DFT results

[r2SCAN meta-GGA] HfFeGe (space group P-62m): ρ = 10.91 g/cc, energy above the lowest-energy combination of other phases = 21 meV per atom, energy of cohesion = 5.51 eV per atom
[r2SCAN meta-GGA] AgBa (space group No. 221): enthalpy of formation = -0.23 eV per atom
[DFT (PBEsol)] Ti3AgSe6 (space group No. 148): bulk modulus B_0 = 50 GPa
[sX-LDA] CdSbP (space group No. 156) (remark: doubtful): average Fermi velocity = 9.368 10⁵ m/s
[HSE06 hybrid DFT] Mg2ZnO3 (space group P3m1), at 3 GPa: calculated direct band gap = 3.690 eV
[PBEsol+D3(BJ)] Sb (space group Pm-3m): cell volume per atom = 27.4 A^3/atom; vs measured: volume 31.55 Å³/atom (diffraction)
[MS-PBEl] quaternary Heusler SnNiCoMn (space group No. 216): cell volume per atom = 13.7 A^3/atom
[EAM (force field)] MgPt2 (space group Fd-3m) (remark: without LO-TO splitting): maximum zone-center phonon frequency (no LO-TO splitting) = 294 cm-1
[r2SCAN+U+rVV10] Co2CaKCl8 (space group No. 2): saturation magnetization = 0.26 T
[r2SCAN meta-GGA] AgSr5 (space group No. 12): mean Bader effective charge Q_B of Sr = 0.42 e, mean Bader effective charge Q_B of Ag = -2.10 e
[r2SCAN meta-GGA] GaRh5Ca2P2 (space group No. 127): number of electrons in occupied 4d states per Rh atom = 8.4, Rh 4d-band center vs. E_F (occupied states) = -2.98 eV, number of electrons in occupied 4s states per Ga atom = 1.2, Ga 4s-band center vs. E_F (occupied states) = -7.09 eV, number of electrons in occupied 4p states per Ga atom = 2.4, Ga 4p-band center vs. E_F (occupied states) = -3.08 eV
[r2SCAN+rVV10] In2Ba3P4 (space group No. 15), 600 K: a-axis lattice thermal conductivity of a single 100 nm grain = 0.68 W/(m K), intragranular κ_lat along the b axis (grain size 100 nm) = 0.71 W/(m K), κ_L ∥ c (within one 100 nm grain) = 0.61 W/(m K)
[r2SCAN meta-GGA] Pt2Fe (space group No. 63): imaginary part of the interband dielectric function at 3 eV = 18, imaginary part of the interband dielectric function at 5 eV = 6.1
[r2SCAN meta-GGA] UMnKS3 (space group No. 63): U 5f-band center vs. E_F (occupied states) = -0.86 eV, number of electrons in occupied 3p states per S atom = 4.8, S 3p-band center vs. E_F (occupied states) = -3.96 eV
[r2SCAN meta-GGA] SrIr2Zn5 (space group Immm): reflectance dip wavelength = 580 nm, reflectivity at the dip = 55 %
[r2SCAN meta-GGA] ZnSb3O8 (space group Immm): ρλ product = 34.5 10⁻¹⁶ Ω m², ρλ along the best axis = 30.1 10⁻¹⁶ Ω m², (ρλ)_max (worst axis) = 42.1 10⁻¹⁶ Ω m², spin polarization of the current (negative for minority spin) = 0.00 %